{"formula": "beta-gallium(III) selenide (Ga2Se3)", "sg": "Cc, monoclinic", "xc": "DFT (r2SCAN)", "lowest zone-center optical phonon frequency (negative if imaginary) [cm-1]": 51.26, "isotropically averaged linear thermal expansion coefficient (TEC) at 300 K [ppm/°C]": 9.966, "overall Grueneisen parameter (T = 300 K)": 0.640, "constant-pressure heat capacity at 300 K [J/(mol K)]": 118.20, "entropy (298.15 K) [J/(mol K)]": 180.40, "observed": "linear thermal expansion coefficient 8.9 10⁻⁶/K (monoclinic); Ga2Se3 (cubic zinc blende with disordered cation vacancies, F-43m): heat capacity 120.6 J/(mol K) (powder, 298 K, Tian-Calvet and relaxation calorimetry); Ga2Se3 (phase not stated): standard entropy 192.1 J/(mol K) (298 K)"}
{"formula": "scandium monosulfide (ScS)", "sg": "P-6m2, hexagonal", "xc": "DFT (r2SCAN)", "entropy (298.15 K) [J/(mol K)]": 52.42}